First-principles data

BaCl₄Pu (C2/c, monoclinic) by r2SCAN+rVV10 -> Pu-site μ_spin magnitude (incl. SOC) 5.19 Bohr magnetons, total spin magnetic moment with spin-orbit coupling 5.85 μB per formula unit
Rh₅Ta₂Ti (Pbam, orthorhombic) by r2SCAN -> average volume per atom 14.9 Å3/atom
RbLiWO4 (I-4) by r2SCAN -> average volume per atom 18.7 Å3/atom
caesium nitrite (P3₁21, trigonal) by r2SCAN (remark: without LO-TO splitting) -> highest optical phonon frequency at Γ 1351 cm-1
As₃Mg₂PSn₂ (C2, monoclinic), As-on-P antisite defect, in the growth limit that most favours this defect by r2SCAN+rVV10 with HSE06 band edges -> E_f(q = 0, EF = E_VBM) 0.00 eV
MoTeSe (R3m) by rev-vdW-DF2 -> mass density 7.36 g/cm³, energy relative to the most stable decomposition products 23 meV atom⁻¹
Ga₅In₃P₈ (R3m, rhombohedral) by PBEsol -> minimum optical phonon frequency ω_min at the Γ point (imaginary modes negative) 32.90 cm-1, average κL at 300 K 31.86 W/(m·K), phonon thermal conductivity κph in the plane normal to c at 300 K 36.51 W/(m·K), c-axis phonon thermal conductivity κph at T = 300 K 22.55 W/(m·K), mean κ_lat of the monoisotopic crystal at T = 300 K 32.97 W/(m·K)
AGS (R-3m, rhombohedral) by PBEsol -> rigidity modulus 25 GPa, Young's modulus of elasticity 70 GPa [expt.: AgGaS2 (I-42d): shear modulus = 19 GPa, Young's modulus = 52 GPa]
Ca2CuZn3Ga4 (P-4m2) by r2SCAN -> real part of the dielectric constant at a wavelength of 633 nm -13, ε2 at 633 nm 14
Ba₂NbO₄ (P4/mmm, tetragonal) by r2SCAN -> mass density 6.36 g/cm³, energy relative to the most stable decomposition products 8 meV atom⁻¹, atomisation energy per atom 6.14 eV per atom, DOS(EF) 0.20 per eV per atom
Br₄CaMg (C2/m, monoclinic) by r2SCAN+rVV10 -> layer strain upon isolation from the bulk 0.0 %, d_interlayer (bulk) 6.27 Å, minimum interlayer atom–atom distance 3.86 Å
Sc2Ru5ZnSi2 (P4/mbm) by r2SCAN -> unscreened plasma frequency 3.31 eV, Fermi-surface rms average of vF 3.29 ×10⁵ m/s, resistivity–mean free path product (ρλ) 17.3 ×10⁻¹⁶ Ω m², minimum unscreened plasma frequency 2.54 eV, largest principal value of ωp 4.47 eV, resistivity × MFP along the best axis 10.2 ×10⁻¹⁶ Ω m²
CsLiMnTe₂ (I-4m2, tetragonal), biaxially strained by +1.6% in the (001) plane by LAK (remark: not the ground state) -> largest local magnetic moment (spin contribution) 4.422 Bohr magnetons
AgInTe₄Zn₂ (I-42m, tetragonal) by r2SCAN+rVV10 and r2SCAN -> k²_max (thickness-shear mode) 0.0 %, maximum effective transverse piezoelectric coefficient e31,f 0.01 C/m², maximum thin-film energy harvesting figure of merit 0 GPa
C12H10O2PbS2 (P21/c), (001) surface, ending in H over H (out of HO), half a plane of H2C4, O (out of HO), C and C by r2SCAN+rVV10 -> surface energy σ 0.25 J/m2
SrSnAs2 (I4/mcm) by HSE06 with spin-orbit coupling -> computed band gap Eg 0.37 eV
InIBr (C2) by HSE06 -> computed min. direct gap 3.20 eV, computed band gap including spin-orbit coupling 2.75 eV, computed spin-orbit-corrected direct band-gap energy 3.02 eV
F₆GePd (R-3, rhombohedral) by r2SCAN -> one-dimensional r.m.s. amplitude of vibration of palladium atoms at 0 K 0.037 Å, one-dimensional r.m.s. amplitude of vibration of germanium atoms at 0 K 0.036 Å, one-dimensional r.m.s. amplitude of vibration of fluorine atoms at 0 K 0.062 Å
H₇Mg₂Pu (P4₁2₁2, tetragonal) by r2SCAN -> Mg–H nearest-neighbor distance 1.92 Å, Pu–H nearest-neighbor distance 2.24 Å
AsGeSe (Pnna, orthorhombic) by HSE06 -> computed band gap Eg 2.27 eV
Au₄CuZn₅ (P4/mmm, tetragonal) by r2SCAN -> lightness in the CIE L*a*b* color space 84, a* coordinate in CIELAB color space 4, CIELAB yellow-blue coordinate b* 2, C* (CIELAB color) 5
I₁₂MgMn₅ (C2/m, monoclinic) by r2SCAN+U+rVV10 -> principal component of the electric field gradient at the magnesium site 0.00 ×10²¹ V/m²
copper(II) molybdate (Cmcm, orthorhombic) by r2SCAN -> rigidity modulus 35 GPa, Young's modulus of elasticity 92 GPa
β-Ga2O3 (C2/m), interstitial As, in the growth that favours it most by r2SCAN with HSE06 band edges (remark: further charges may be stable) -> E_f(q = +5, EF = E_VBM) -6.41 eV, E_f(q = +1, EF = E_VBM) 2.87 eV
SSe₉Sn₃Zr₂ (P3m1, trigonal), +1.5% uniaxial strain parallel to [11-20] by r2SCAN+D3(BJ) -> average volume per atom 25.8 Å3/atom
Zr2TiO6 (P21/c), (100) surface by r2SCAN -> surface energy σ 1.17 J/m2
alpha-cadmium diphosphide by GW (G₀W₀@r2SCAN) -> computed min. direct gap 2.49 eV, Z(VBM) 0.77, quasiparticle weight at the conduction band minimum 0.78, computed band gap including spin-orbit coupling 2.15 eV, computed spin-orbit-corrected direct band-gap energy 2.48 eV [expt.: CdP2 (P43212): band gap = 2.02 eV (single crystal, 293 K)]
AgGeMg₂Se₄ (I-42m, tetragonal) by r2SCAN+rVV10 -> silver 4d density of states at the Fermi energy per eV per silver atom 0.073, germanium 4s density of states at the Fermi energy per eV per germanium atom 0.69, germanium 4p density of states at the Fermi energy per eV per germanium atom 0.018, selenium 4p density of states at the Fermi energy per eV per selenium atom 0.42
Sr3Au2Ga3 (Cmcm) by r2SCAN -> ρλ along the worst axis 37.3 ×10⁻¹⁶ Ω m²
KAgReCl6 (P-31c) by r2SCAN+rVV10 -> Bader partial charge averaged over K sites 0.87 e, Bader partial charge averaged over Ag sites 0.63 e, Bader partial charge averaged over Re sites 1.85 e, Bader partial charge averaged over Cl sites -0.56 e
Al₂S₆Zn₃ (R3, rhombohedral) by r2SCAN (remark: signs depend on the cell's orientation) -> frequency-doubling coefficient d33 4.59 pm/V, frequency-doubling coefficient d31 -3.34 pm/V, frequency-doubling coefficient d11 -1.21 pm/V, frequency-doubling coefficient d22 -0.14 pm/V
Sc₆Zn₇ (R-3m, rhombohedral) by MACE-MPA-0 (machine-learned potential) (remark: without LO-TO splitting) -> highest optical phonon frequency at Γ 201 cm-1